Crystal & System & Theory & Remark & Result & expt. \\
\hline
SC16 gallium(III) arsenide & uniaxially strained by +1% along [001] & r2SCAN & without LO-TO splitting & highest Γ-point phonon frequency 253 cm^-1 & unstrained GaAs (F-43m): highest zone-centre phonon = 269.1 cm⁻¹ (polycrystal, 295 K, micro-Raman) \\
junction between CaSnO$_3$ and KTaO$_3$ (substrate: KTaO$_3$(001)) & - & a dielectric-dependent hybrid+SOC & - & valence band offset of CaSnO$_3$ with respect to KTaO$_3$ -0.617 eV; computed E$_g$(CaSnO$_3$) 4.827 eV; computed E$_g$(KTaO$_3$) 3.775 eV & - \\